Computed values

rev-vdW-DF2 gives Cu2TiSe2Te (space group Imm2) (on the lattice of Cu2SnSe2Te) a calculated E$_{g}$ (direct) of 0.520 eV.
r²SCAN predicts that Au4InGa2 (space group R-3m) has an interband contribution to ε$_{2}$ at 0.5 eV of 80, an interband contribution to ε$_{2}$ at 0.75 eV of 73, an interband contribution to ε$_{2}$ at 1 eV of 59, an interband contribution to ε$_{2}$ at 1.25 eV of 33, an interband contribution to ε$_{2}$ at 1.5 eV of 22 and an interband contribution to ε$_{2}$ at 2 eV of 15.
r²SCAN predicts that Ga2AlAs3 (space group P-3m1) (on the lattice of In2AlAs3) has a mean density of states in a window of roughly ±0.2 eV centred on E$_{F}$ of 0.558 states/eV per atom, a polarization-averaged intraband plasma energy of 6.324 eV, an unscreened plasma energy in the basal plane of 6.352 eV, a c-axis Drude plasma frequency of 6.267 eV, a direction-averaged ρλ of 10.18 10⁻¹⁶ Ω m² and a product of resistivity and electron mean free path in the ab plane of 10.11 10⁻¹⁶ Ω m².
r²SCAN gives Rh2PrGe2 (space group I4/mmm, No. 139) a root-mean-square displacement of Pr along one axis at 298 K of 0.077 angstrom, a root-mean-square displacement of Rh along one axis at 298 K of 0.068 angstrom and a root-mean-square displacement of Ge along one axis at 298 K of 0.072 angstrom.
r²SCAN predicts that CaPd3Cu2 (space group P6/mmm) has a V$_{zz}$(Ca) of 1.38 ×10²¹ V/m², a (V$_{xx}$ − V$_{yy}$)/V$_{zz}$ at the Ca site of 0.00, a Ca quadrupolar coupling constant C$_{Q}$ (absolute value) of 1.37 MHz, a Ca NQR frequency ν$_{NQR}$ (highest line) of 0.293 MHz, a V$_{zz}$(Pd) of -7.41 ×10²¹ V/m² and a (V$_{xx}$ − V$_{yy}$)/V$_{zz}$ at the Pd site of 0.70.
r²SCAN predicts that AgScS$_{2}$ (space group P$\bar{3}$m1, No. 164) has a density of states effective mass for electrons of 1.4 m0, an electron effective density of states (Nc) at 300 K of 4e+19 cm^-3, a gap to the next-higher conduction band of 1.74 eV, an effective hole mass of 0.49 m0, a m$_{h}$* (DOS) of 0.93 m0 and a VB effective density of states at 300 K of 2.3e+19 cm^-3.
r2SCAN + SOC gives Ag$_{2}$CdSiSe$_{2}$S$_{2}$ (space group C2, No. 5) a valence-band spin-splitting energy of 35 meV, a SOC-induced conduction-band spin splitting of 0.00 meV and a CB spin-splitting coefficient α of 0.07 eV Å.
r2SCAN+rVV10 gives a (111)-oriented Nd$_{2}$MgTiO$_{6}$ surface (space group P2$_{1}$/c, No. 14) (remark: 4f levels left out) a surface ionization potential of 6.4 eV.
r2SCAN+rVV10 with HSE06 band edges predicts that Pm-3m MgAg(100) on P21/c Ag2SiS3(001) (remark: this method failed a lab check: a barrier's change between two metals on one substrate) has an n-type barrier height of 0.970 eV and a p-type barrier height of 1.54 eV.
r²SCAN predicts that BaZn(CO$_{3}$)F$_{2}$ (space group P6$_{3}$/m, No. 176) has a lattice thermal conductivity along the most conductive direction at 300 K (BTE, r2SCAN) of 1.98 W/m·K.
r²SCAN predicts that CaMgGa2 (space group P4/mmm) has a spectral reflectance R(λ) at 450 nm of 50 %, a spectral reflectance R(λ) at 550 nm of 74 %, a spectral reflectance R(λ) at 633 nm of 82 % and a spectral reflectance R(λ) at 650 nm of 82 %.
r²SCAN gives Ti$_{4}$NbCo (space group C2/m, No. 12) a volume magnetization μ$_{0M}$ of 0.044 T and a spin polarization of the density of states at the Fermi level of 5 %.
r²SCAN gives zinc-blende MgSe a magnetization M of 0.0 μ_B/atom.
r2SCAN+rVV10 predicts that Ca$_{3}$GeCl$_{8}$ (space group R$\bar{3}$m, No. 166) has an effective mass of holes in the a–b plane of 1.9 m0 and an effective hole mass along the crystallographic c axis of 3.9 m0.
r²SCAN gives Co$_{4}$Zn$_{9}$ (space group I$\bar{4}$3m, No. 217) an orbital-resolved DOS at E$_{F}$ for Co 3d (eV⁻¹ per Co atom) of 0.83 and an orbital-resolved DOS at E$_{F}$ for Zn 3d (eV⁻¹ per Zn atom) of 0.007.
r2SCAN+rVV10 gives PaO$_{2}$Br (space group Cmcm, No. 63) a m$_{h}$* (∥ b) of 0.89 m0, an effective hole mass along the crystallographic c axis of 1.5 m0 and an a-axis hole effective mass of 2.1 m0.
r²SCAN gives Pd$_{2}$CuZn$_{3}$ (space group P4/mmm, No. 123) a formation enthalpy of -0.4 eV per atom.
r2SCAN+U predicts that Eu$_{2}$MgNpO$_{6}$ (space group C2/m, No. 12) has a Eu-projected spin moment magnitude from a calculation with spin-orbit coupling of 6.33 μB, a Np-projected spin moment magnitude from a calculation with spin-orbit coupling of 1.68 μB and a spin contribution to the total magnetic moment with SOC of 14.84 μB per formula unit.
r²SCAN gives AgLuZn (space group P$\bar{6}$2m, No. 189) a volume of 19 A^3/atom.
GGA-PBEsol predicts that ZnCd4SSe4 (space group Imm2) has a wavenumber of the lowest-lying optical phonon at the Brillouin zone centre (negative if imaginary) of 34.02 cm^-1.
GGA-PBEsol gives ThTlAuSe$_{3}$ (space group Cmcm, No. 63) a lowest photon energy hν with α ≥ 10 μm⁻¹ of 2.085 eV, an optical reflectivity at a wavelength of 589 nm of 39.71 %, an optical constant n at 589 nm of 4.347, an extinction coefficient k at 589 nm of 0.503, an optical constant n at 193 nm of 1.823 and an extinction coefficient k at 193 nm of 1.921.
r²SCAN gives La3Mg3Ir2Pt (space group P-62m) a total DOS at the Fermi energy calculated with SOC of 0.48 per eV per atom and an E$_{coh}$ (SOC) of 4.59 eV per atom.
r²SCAN predicts that NaInSe$_{2}$ (space group P$\bar{3}$m1, No. 164) has a volume of 24 A^3/atom. Experimentally, NaInSe2 (R-3m) has a volume of 23.79 Å³/atom (diffraction).
HSE06 + SOC gives BeSnAsP (space group Cc, No. 9) a Seebeck coefficient S (undoped, DOS scattering, 900 K) of 262 μV/K.
r2SCAN+rVV10 with HSE06 band edges gives the point defect V$_{\mathrm{Zn}}$ in MgZnSe$_{2}$ (space group I$\bar{4}$2d, No. 122) (remark: further charges may be stable) an emission linewidth at 300 K for electron capture by the -1 charge state of 0.40 eV.
MS-PBEl predicts that LaMn2GeSi (space group I4mm) (+1% biaxial strain in the (001) plane) has a volume of 18 A^3/atom.
r2SCAN with HSE06 band edges gives the point defect Bi$_{\mathrm{i}}$ in Bi$_{3}$TaO$_{7}$ (space group P$\bar{1}$, No. 2) (growth conditions giving the lowest defect formation energy) (remark: further charges may be stable) a defect formation energy of the +3 charge state for E$_{F}$ at the valence band edge of -3.29 eV, a defect formation energy of the +1 charge state for E$_{F}$ at the valence band edge of 1.65 eV, a defect formation energy of the 0 charge state for E$_{F}$ at the valence band edge of 4.73 eV and a defect formation energy of the -1 charge state for E$_{F}$ at the valence band edge of 7.05 eV.
r²SCAN predicts that a (107)-oriented Mo$_{3}$Si$_{4}$ surface (space group I4/mmm, No. 139) has a work function φ of 4.6 eV.
PET-MAD-S 1.6 (machine-learned potential) predicts that Fr$_{3}$RbNa$_{2}$BiAs (space group P3m1, No. 156) has a bulk modulus of 11 GPa.
r²SCAN predicts that Ti2Nb5Ru (space group Pbam) has a per-atom electron population of the occupied Ti(3d) states of 2.8, a mean energy of the filled titanium 3d states measured from the Fermi level of -1.52 eV, a per-atom electron population of the occupied Nb(4d) states of 4.3, a mean energy of the filled niobium 4d states measured from the Fermi level of -1.81 eV, a per-atom electron population of the occupied Ru(4d) states of 7.3 and a mean energy of the filled ruthenium 4d states measured from the Fermi level of -2.68 eV.
r²SCAN gives Sc$_{2}$Co$_{2}$Ge (space group Immm, No. 71) a plasma energy of 3.27 eV, a Fermi-surface rms average of v$_{F}$ of 4.29 ×10⁵ m/s, a bulk resistivity × electron mean free path of 22.4 ×10⁻¹⁶ Ω m², a ħω_p,min of 1.82 eV, a maximum plasma energy ħω_p of 4.92 eV and an electrical resistivity times electron mean free path (ρ·λ) for transport along the best axis of 10.9 ×10⁻¹⁶ Ω m².
r²SCAN gives Cu$_{2}$Au$_{4}$Zn (space group I4/mmm, No. 139) a mean atoms-in-molecules (AIM) charge on Cu of 0.35 e, a mean atoms-in-molecules (AIM) charge on Au of -0.34 e and a mean atoms-in-molecules (AIM) charge on Zn of 0.66 e.